Within r2SCAN+rVV10, the sodium yttrium uranium telluride Na₂Y₂UTe₆ (space group #12) is found to have a formation energy of -1.39 eV per atom.
Within r2SCAN+rVV10, In₄GeSb₂Te (space group #121) is found to have a B/G of 2.12, a longitudinal speed of sound of 3.64 km/s, a transverse sound velocity of 1.96 km/s, a vm of 2.19 km/s, a Debye temp. of 202 K and a theoretical minimum κL of 0.40 W m-1 K-1.
Within r²SCAN, Cu(O₂)F (space group #31) is found to have an energy above the ground-state hull of 138 meV/atom, a cohesive energy of 3.37 eV per atom and a ρ_calc of 4.62 g cm⁻³.
MgTe₂ (magnesium ditelluride) (space group #166) was studied in GGA-PBEsol, where its density of states within about 0.2 eV of the Fermi energy equals 0.180 states/eV per atom and its mean magnitude of the group velocity on the Fermi surface equals 3.381 10⁵ m/s.
non-crystalline Sn₀.₅₅Al₀.₃₈Ge₀.₀₇O₁.₈₁ was studied in r2SCAN with HSE06's shift (remark: a learned potential made the glass), where its calculated Tauc optical gap equals 2.885 eV and its n at 633 nm equals 1.932.
Hg3CrO4S2 (space group P21/c) was studied in r²SCAN, where its atomic volume equals 18.7 Å³ per atom. When it is measured, the volume is 18.27 Å³/atom (diffraction).
the silver scandium hafnium nitride AgSc₇Hf₁₆N₁₆ (space group #69) was studied in GGA-PBEsol, where its bulk modulus B equals 174 GPa.
GaSeCl (space group #31) was studied in r2SCAN+rVV10, where its Vzz at the Ga nucleus equals -3.11 ×10²¹ V/m², its gallium electric field gradient (EFG) asymmetry parameter equals 0.57, its absolute value of the nuclear quadrupole coupling constant of gallium equals 12.9 MHz, its highest ν_NQR(Ga) equals 6.77 MHz, its Vzz at the Se nucleus equals -15.3 ×10²¹ V/m² and its selenium electric field gradient (EFG) asymmetry parameter equals 0.10.
Within r²SCAN, the barium silicide Ba₃Si₄ (space group #71) is found to have an absorption cross section per unit volume of a small sphere in water from 400 to 700 nm of 12 μm²/μm³ and an absorption cross section per unit volume of a small sphere in water from 700 to 1350 nm of 10 μm²/μm³.
Within r2SCAN+rVV10 and r2SCAN, Na(H₃PO₄)(HSO₄) (space group #4) is found to have a Fröhlich coupling constant α for electrons of 2.74, an Eb (electron polaron) of 201 meV, a polaron effective mass m*p (electron) of 0.92 mₑ, a hole Fröhlich coupling constant of 17.1 and an effective longitudinal optical phonon frequency of 71 meV.
Within r²SCAN, the Hf-Fe-Al compound Hf₂Fe₂Al (space group #65) is found to have an ε2 at 0.5 eV excluding the intraband (Drude) term of 45, an ε2 at 0.75 eV excluding the intraband (Drude) term of 37, an ε2 at 1 eV excluding the intraband (Drude) term of 32, an ε2 at 1.25 eV excluding the intraband (Drude) term of 29, an ε2 at 1.5 eV excluding the intraband (Drude) term of 27 and an ε2 at 2 eV excluding the intraband (Drude) term of 25.
the barium zinc bismuth arsenide Ba₂ZnBiAs (space group #11) was studied in HSE06 + spin-orbit coupling, where its intrinsic S(300 K) along the σ_max axis equals 657 μV/K, its intrinsic S(600 K) along the σ_max axis equals 319 μV/K, its intrinsic S(900 K) along the σ_max axis equals 202 μV/K, its thermoelectric power of the undoped crystal along its second-best conducting axis at 600 K equals -84 μV/K and its thermoelectric power of the undoped crystal along its second-best conducting axis at 900 K equals -45 μV/K.
the lead manganese chromium oxide PbMnCr₂O₈ (space group #12) was studied in r2SCAN+U shifted to the HSE06 gap, where its calculated energy difference ΔE (absorption onset minus band gap) equals 0.10 eV, its direct absorption onset at α = 10 μm⁻¹ equals 2.56 eV, its direct contribution to the absorption coefficient at 589 nm equals 0.00 per μm and its ideal PCE at 0.5 μm absorber thickness (direct transitions only) equals 15.8 %.
the thallium manganese gallium fluoride TlMnGaF₆ (space group #149) was studied in r2SCAN+U, where its shortest Ga–F bond length equals 1.90 angstrom, its shortest Mn–F bond length equals 2.13 angstrom and its shortest Tl–F bond length equals 2.80 angstrom.
Cu₂ZnGeTe₂S₂ (space group #5) was studied in r²SCAN, where its F_vib(50 K) equals 30 meV/atom, its F_vib(100 K) equals 25 meV/atom, its F_vib(200 K) equals 4 meV/atom, its F_vib(298 K) equals -28 meV/atom, its F_vib(600 K) equals -168 meV/atom and its F_vib(1000 K) equals -413 meV/atom.
Within r²SCAN, the strontium titanium nickel phosphide SrTiNiP₂ (space group #119) is found to have an absolute value of the nuclear quadrupole coupling constant of titanium of 20.1 MHz, a highest ν_NQR(Ti) of 4.30 MHz, a Vzz at the Ni nucleus of 3.14 ×10²¹ V/m², a nickel electric field gradient (EFG) asymmetry parameter of 0.00, an absolute value of the nuclear quadrupole coupling constant of nickel of 12.3 MHz and a highest ν_NQR(Ni) of 6.15 MHz.
Within r²SCAN, a random solid solution of Gd₁.₁₆₇Y₁.₈₃₃GaO₆ (space group #36) is found to have a ⟨dNN(Gd–O)⟩ of 2.38 angstrom and a ⟨dNN(Y–O)⟩ of 2.36 angstrom.
Within r2SCAN with HSE06 band edges, the point defect Hᵢ in ordered Ga₀.₇₅Al₀.₂₅P (space group #121) (Δμ at the growth limit of lowest defect ΔHf) is found to have a formation energy (charge +1, Fermi level at VBM) of 1.02 eV and a formation energy (charge -1, Fermi level at VBM) of 3.55 eV.
Within r²SCAN, the Cu-Ag compound Cu₇Ag (space group #139) is found to have an unscreened plasma frequency of 8.79 eV, a vF,rms of 11.3 ×10⁵ m/s, a ρλ of 7.33 ×10⁻¹⁶ Ω m², a lowest plasma frequency ωp of 8.76 eV, a maximum plasma frequency of 8.80 eV and a ρ × λ (best axis) of 7.28 ×10⁻¹⁶ Ω m².
Within r2SCAN+U, Ba3NpF10 (space group Cmcm) is found to have a net magnetic moment μ of 0.21 μB/atom.
Within HSE, mobile electrons in Bi₂O(SO₄)₂ (space group #2) is found to have a maximum S²σ/τ at 300 K of 3.8 ×10¹⁰ W/(m K² s), a maximum S²σ/τ at 600 K of 5.0 ×10¹⁰ W/(m K² s) and a maximum S²σ/τ at 900 K of 5.6 ×10¹⁰ W/(m K² s).
Sr₆CaAl₄O₁₂Te (space group #123) was studied in r²SCAN, where its net magnetic moment μ equals 0.00 μB/atom.
the cobalt platinum iridium oxide CoPtIrO₆ (space group #163) was studied in r2SCAN+U, where its shear modulus equals 63.0 GPa, its Young modulus equals 165 GPa, its ν equals 0.31, its ρ_calc equals 9.19 g cm⁻³, its inverse volume compressibility equals 136 GPa and its A^U equals 1.1.
Within HSE, BiZnO2F (space group P4mm) is found to have a calculated E_gap of 2.60 eV.
Ti4Pt2In5 (space group P2/m) was studied in r²SCAN, where its shortest Ti–Pt bond length equals 2.66 angstrom, its shortest Pt–In bond length equals 2.81 angstrom and its shortest Ti–In bond length equals 2.95 angstrom.
the La-Pd-Au-Zn compound La₂PdAuZn₄ (space group #38) was studied in r²SCAN, where its optical dielectric constant (real part, 633 nm) equals -1.3 and its ε″(633 nm) equals 20.
Within r2SCAN+U, Sr₂Cu₃O₄Br₂ (space group #139) is found to have a shortest Cu–O bond length of 1.94 angstrom, a shortest Sr–O bond length of 2.60 angstrom and a shortest Sr–Br bond length of 3.18 angstrom.
Within r2SCAN+rVV10, amorphous Ge22Si14Se52Te12 (remark: a learned potential made the glass) is found to have an ion-clamped dielectric constant of 6.98 and an εs of 10.8.
the Nb-Ru-Ni-Al compound NbRuNiAl (space group #119) (under 2 GPa) was studied in r²SCAN, where its volume strain εV equals -0.912 %.
Within r2SCAN+rVV10, the Sr-In-Bi compound SrInBi (space group #62) is found to have a formation energy of -0.72 eV per atom.
Within vdW-DF3-opt2, Ca4LaO(BO3)3 (space group Cm) is found to have an isotropic modulus of rigidity of 39.7 GPa, a Young's modulus of a randomly oriented polycrystal of 105 GPa, an isotropic Poisson ratio ν of 0.325, an elastic stiffness c11 of 155 GPa, an elastic stiffness c12 of 66.8 GPa and an elastic stiffness c13 of 83.7 GPa.
Fe2Co (space group I4/mmm) was studied in r²SCAN, where its shear modulus equals 105 GPa, its Young modulus equals 268 GPa, its ν equals 0.27, its ρ_calc equals 8.20 g cm⁻³, its inverse volume compressibility equals 196 GPa and its A^U equals 0.60.